According to rigid-ion Morse (force field), Sn2GeSiO8 (space group Cmmm) (-0.75% uniaxial strain along [010]) has an elastic strain energy of 0.896 meV/atom and a uniaxial stress (tension positive) of -3.732 GPa.

At the PBEsol+D3(BJ) level, γ-CuI (remark: doubtful) shows a static relative permittivity of 7.5. In the lab, it shows a static permittivity of 6.5 (experimental value quoted from Hanson et al.).

At the r2SCAN meta-GGA level, triclinic MoY2Li2O5 (space group P-1, No. 2) shows a density of 5.34 g cm⁻³ and a cohesion energy of 5.75 eV/atom.

According to revPBE, hexagonal YSeH (space group P-6m2, No. 187) (+2.4% uniaxial strain along [11-20], other dimensions held) has a calculated band gap E_g of 1.44 eV.

At the PBEsol, harmonic level, orthorhombic InCa2F7 (space group Aem2, No. 39) shows a lowest non-acoustic phonon frequency at Γ using the PBEsol functional (negative values denote imaginary modes) of 53 cm-1, a PBEsol maximum zone-center phonon frequency without the nonanalytic term of 501 cm-1, a PBEsol frequency of the softest cell-doubling mode (negative values denote imaginary modes) of 10 cm-1, a PBEsol minimum phonon frequency ω_min (negative if imaginary, otherwise set to 0) of 0 cm-1, a maximum lattice vibrational frequency at the PBEsol level of 522 cm-1 and a PBEsol mean phonon frequency ⟨ω⟩ of 253 cm-1.

At the r2SCAN meta-GGA level, BaLa(BO3)(CO3) (space group P21/m) shows a density of 4.57 g cm⁻³, a formation energy with respect to competing phases of 42 meV/atom and a cohesion energy of 6.54 eV/atom.

At the DFT (PBEsol) level, Hf3Ge (space group Pm-3n) shows a polycrystalline Poisson's ratio ν (Hill average) of 0.323, a longitudinal sound velocity v_l (polycrystalline) of 3.817 km/s, a shear sound speed (polycrystalline) of 1.951 km/s and a Debye temperature Θ_D from the average sound velocity of 242.2 K.

At the r2SCAN meta-GGA level, tetragonal U2BaO7 (space group I4/mmm, No. 139) shows a density of 8.12 g cm⁻³ and a cohesion energy of 6.52 eV/atom.

At the r2SCAN meta-GGA level, trigonal Ga3Pd2Fe4Ti3 (space group P-3m1, No. 164) shows a calculated band gap E_g of 0.00 eV.

According to PET-OMat-S (machine-learned potential), rhombohedral Nb2LiKO6 (space group R3m, No. 160) (+0.8% biaxial strain in the (0001) plane) has an elastic strain energy of 0.822 meV/atom and a mean in-plane stress σ_∥ (positive = tensile) of 0.941 GPa.

According to HSE06 hybrid DFT, cubic PbNiHf (space group F-43m, No. 216) has a calculated band gap E_g of 0.29 eV.

At the DFT (PBEsol) level, tetragonal AlRhRuTi (space group P4mm, No. 99) shows a bulk modulus B_0 of 222 GPa.

At the a calculation of effective masses (r²SCAN on HSE06's structure, without spin-orbit coupling) level, orthorhombic ordered Hg0.25Zn0.75Se (space group Pmm2, No. 25) shows a mean hole effective mass m_h* of 0.59 m_0, an electron density-of-states effective mass of 0.09 m_0, a m*_e along the lightest axis of 0.09 m_0, a maximum directional electron effective mass of 0.10 m_0, a vertical energy gap from the conduction band edge to the next band up of 2.16 eV and a DOS effective mass m_d* for holes of 1.26 m_0.

At the r2SCAN meta-GGA level, Li2WO4 (space group Pnma) shows a net magnetic moment μ of 0.00 μ_B/atom.

According to r²SCAN+rVV10, hexagonal Au2GdSrSb2 (space group P63/mmc, No. 194) has a density of 9.32 g cm⁻³, a formation energy with respect to competing phases of -8 meV/atom, a cohesion energy of 4.24 eV/atom and a DOS at the Fermi level of 0.32 per eV per atom.

At the DFT (PBEsol) level, tetragonal Pd2SrSi2 (space group P4/nmm, No. 129) shows a net magnetic moment μ of 0.00 μ_B/atom.

According to r2SCAN meta-GGA, tetragonal CoKO2 (space group I-42d, No. 122) has a formation energy of -1.46 eV/atom.

According to phonons alone in PBEsol, at 300 K, hexagonal Ni2SrGe (space group P63/mmc, No. 194) has an electron λ_mfp(300 K) of 9.5 nm.

According to r2SCAN meta-GGA, tetragonal Sc4YN5 (space group I4/mmm, No. 139) has a density of 4.65 g cm⁻³, a formation energy with respect to competing phases of 55 meV/atom and a cohesion energy of 6.50 eV/atom.

According to r2SCAN meta-GGA, Hf3NiZn3Ga2 (space group P-62m) has a formation energy of -0.51 eV/atom.

At the PET-OMat-S (machine-learned potential) level, wurtzite ZnS (space group P63mc) (+2% biaxial strain in the (0001) plane) shows an elastic strain energy of 7.252 meV/atom and a mean in-plane stress σ_∥ (positive = tensile) of 2.705 GPa.

According to r2SCAN meta-GGA, trigonal Pt2YSrSb2 (space group P-3m1, No. 164) has a r2SCAN electron-phonon resistivity at 300 K in the lowest-resistivity direction of 22.97 μΩ·cm, a r2SCAN electrical resistivity anisotropy ratio (max/min) of 54.86, a phonon contribution to the resistivity at 77 K (Ziman formula, r2SCAN meta-GGA) of 7.27 μΩ·cm, a r2SCAN phonon-limited TCR at 300 K of 0.344 % per K, a r2SCAN Drude scattering time τ at 300 K of 11.9 fs and a ħω_p (r²SCAN) of 3.48 eV.

According to r²SCAN+rVV10, triclinic AlRb3C8Cl6 (space group P1, No. 1) has a density of 2.55 g cm⁻³ and a cohesion energy of 5.39 eV/atom.

At the HSE06@PBE level, antifluorite Li2Se (+0.5% biaxial strain in the (001) plane) shows a calculated band gap E_g of 3.75 eV.

At the r²SCAN+rVV10 level, monoclinic AuCs2ICl6 (space group P21/c, No. 14) shows a density of 3.94 g cm⁻³ and a cohesion energy of 2.74 eV/atom.

At the DFT (PBEsol) level, tetragonal CdTi2 (space group I4/mmm, No. 139) (-0.8% biaxial strain in the (001) plane) shows a bulk resistivity at room temperature of 31.4 μΩ·cm.

At the r2SCAN meta-GGA level, Ca4CoO5 (space group P21/m) shows a maximum local moment m_max of 2.42 μ_B, a saturation magnetization of 0.00 T and a lowest energy among non-FM spin configurations, referenced to FM of -24 meV per magnetic atom.

According to HSE06 hybrid DFT, rhombohedral Mg2P2Se6 (space group R-3, No. 148) has a calculated band gap E_g of 3.03 eV.

At the r2SCAN meta-GGA level, tetragonal CrSI (space group P42/mmc, No. 131) shows a density of 4.74 g cm⁻³, a formation energy with respect to competing phases of 48 meV/atom and a cohesion energy of 3.39 eV/atom.

According to r²SCAN+rVV10, a nanosheet of 1T-SnS2 (2 layers) has an E_vac − E_CBM of 5.18 eV. As measured, SnS2 (P-3m1) has a surface electron affinity of 4.2 eV.

According to PET-OMAD-S (machine-learned potential), rock salt MgSe (space group Fm-3m, No. 225) has a polycrystalline Poisson's ratio ν (Hill average) of 0.226, a longitudinal sound velocity v_l (polycrystalline) of 5.307 km/s, a shear sound speed (polycrystalline) of 3.157 km/s and a Debye temperature Θ_D from the average sound velocity of 382.1 K.

According to PET-OMat-S (machine-learned potential), a nanosheet of monoclinic In6Se3Te2S (space group Cm, No. 8) (2 layers) (remark: doubtful: it includes the strain energy of another functional's geometry) has a cleavage energy of -0.05 J/m².